DFT results

rock-salt LaS [Fm-3m] was studied in DFT (PBEsol), where its volume equals 24.4 Å³/atom. Measurements on LaS (Fm-3m) find a volume of 24.24 Å³/atom (diffraction).
KRaPS$_{4}$ [No. 62] was studied in r²SCAN+rVV10, where its Bader volume averaged over K sites equals 22.9 Å^3, its Bader volume averaged over Ra sites equals 29.7 Å^3, its Bader volume averaged over P sites equals 10.0 Å^3 and its Bader volume averaged over S sites equals 33.6 Å^3.